Calculated properties

According to DFT-PBEsol, Na3Zn (space group Fm-3m) (remark: without LO-TO splitting) has an ω_max(Γ) of 146 cm^-1. At the DFT-r2SCAN level, trigonal Al4GaInP6 (space group P3m1) ((0001) biaxial strain, ε = -3%) (remark: without LO-TO splitting) shows an ω_max(Γ) of 496 cm^-1. According to DFT-r2SCAN, monoclinic Nb2Cu4TlKS8 (space group Pm) (remark: without LO-TO splitting) has an ω_max(Γ) of 445 cm^-1. According to DFT-r2SCAN, CsCdP (space group P63/mmc) (remark: without LO-TO splitting) has an ω_max(Γ) of 264 cm^-1. According to DFT-PBEsol, rhombohedral BeRb2Cs2AsP (space group R3m) (under biaxial strain of +2.25% in the (0001) plane, other dimensions fixed) (remark: without LO-TO splitting) has an ω_max(Γ) of 802 cm^-1. At the SevenNet-l3i5 (machine-learned potential) level, Rb3CrS4 (space group I-43m) (remark: without LO-TO splitting) shows an ω_max(Γ) of 461 cm^-1. According to DFT-PBEsol, orthorhombic Ag8Zr3Hf (space group Immm) (remark: without LO-TO splitting) has an ω_max(Γ) of 201 cm^-1. At the DFT-r2SCAN level, monoclinic Sc5LaO9 (space group Cm) (uniaxial [010] strain of -2.4%, laterally clamped) (remark: without LO-TO splitting) shows an ω_max(Γ) of 697 cm^-1. At the r2SCAN+U level, orthorhombic Cs2VO8P2 (space group Pnma) (remark: without LO-TO splitting) shows an ω_max(Γ) of 1255 cm^-1. According to Stillinger-Weber (force field), tetragonal ZnHgSe2 (space group I-42d) (under an applied pressure of 4.5 GPa) (remark: without LO-TO splitting) has an ω_max(Γ) of 336 cm^-1. According to DFT-PBEsol, rhombohedral Ga3InP2As2 (space group R3m) (remark: without LO-TO splitting) has an ω_max(Γ) of 357 cm^-1. At the PET-OMAD-S (machine-learned potential) level, monoclinic Ni2CuPt3Nb6 (space group C2/m) (under an applied pressure of 5 GPa) (remark: without LO-TO splitting) shows an ω_max(Γ) of 264 cm^-1. According to DFT-PBEsol, trigonal Sn2SrBa3O6 (space group P-3m1) (remark: without LO-TO splitting) has an ω_max(Γ) of 666 cm^-1. At the MACE-MPA-0 (machine-learned potential) level, tetragonal Ni2CoCr (space group P4/mmm) (remark: without LO-TO splitting) shows an ω_max(Γ) of 260 cm^-1. At the PET-OMat-S (machine-learned potential) level, Mg5TaO6 (space group C2/m) (remark: without LO-TO splitting) shows an ω_max(Γ) of 528 cm^-1. At the DFT-HSE06 level, MgScCu4 (space group F-43m) (remark: without LO-TO splitting) shows an ω_max(Γ) of 283 cm^-1. According to PET-MAD-S 1.6 (machine-learned potential), InBPSb (space group P-4m2) (remark: without LO-TO splitting) has an ω_max(Γ) of 715 cm^-1. According to PET-OMAD-S (machine-learned potential), cubic PdSe2 (space group Pa-3) (under an applied pressure of 4 GPa) (remark: without LO-TO splitting) has an ω_max(Γ) of 199 cm^-1. Measurements on PdSe2 (orthorhombic puckered pentagonal layered, Pbca) at ambient pressure find a highest zone-centre phonon of 271.5 cm⁻¹ (300 K, Raman). At the DFT-PBEsol level, MgHfCu2 (space group P4/mmm) (remark: without LO-TO splitting) shows an ω_max(Γ) of 260 cm^-1. At the DFT-PBEsol level, trigonal Zn2STe (space group P3m1) (remark: without LO-TO splitting) shows an ω_max(Γ) of 326 cm^-1. According to DFT-PBEsol, PdPtAgGa (space group I4/mmm) (+2% biaxial strain in the (001) plane, other dimensions held) (remark: without LO-TO splitting) has an ω_max(Γ) of 213 cm^-1. At the DFT-r2SCAN level, trigonal InPbCsCl6 (space group P312) (uniaxial [11-20] strain of -2.4%, laterally clamped) (remark: without LO-TO splitting) shows an ω_max(Γ) of 265 cm^-1. At the DFT-PBEsol level, tetragonal AlGaP2 (space group P-4m2) (remark: without LO-TO splitting) shows an ω_max(Γ) of 434 cm^-1. According to PET-OMat-S (machine-learned potential), tetragonal AlAuSiSe4 (space group I-4) (remark: without LO-TO splitting) has an ω_max(Γ) of 400 cm^-1. According to r2SCAN+D3(BJ)-ATM, rhombohedral YLi2RbCl6 (space group R-3) (remark: without LO-TO splitting) has an ω_max(Γ) of 325 cm^-1. At the PET-MAD-S 1.6 (machine-learned potential) level, Mg3BN3 (space group P63/mmc) (-0.75% biaxial strain in the (0001) plane) (remark: without LO-TO splitting) shows an ω_max(Γ) of 1797 cm^-1. At the r2SCAN+D3(BJ) level, Na2AlGaS4 (space group I-4) (remark: without LO-TO splitting) shows an ω_max(Γ) of 461 cm^-1. According to DFT-r2SCAN, rhombohedral PbTiZn2O6 (space group R3) (remark: without LO-TO splitting) has an ω_max(Γ) of 680 cm^-1. According to DFT-r2SCAN, K2ThTeO6 (space group Fm-3m) (remark: without LO-TO splitting) has an ω_max(Γ) of 794 cm^-1. At the DFT-r2SCAN level, monoclinic Zn2CdS3 (space group Cc) (under an applied pressure of 4 GPa) (remark: without LO-TO splitting) shows an ω_max(Γ) of 355 cm^-1. At the DFT-r2SCAN level, triclinic Ti3La4O12 (space group P-1) (remark: has imaginary modes; without LO-TO splitting) shows an ω_max(Γ) of 727 cm^-1. According to DFT-r2SCAN, triclinic Ti2O(PO4)2·2H2O (space group P-1) (remark: without LO-TO splitting) has an ω_max(Γ) of 3710 cm^-1.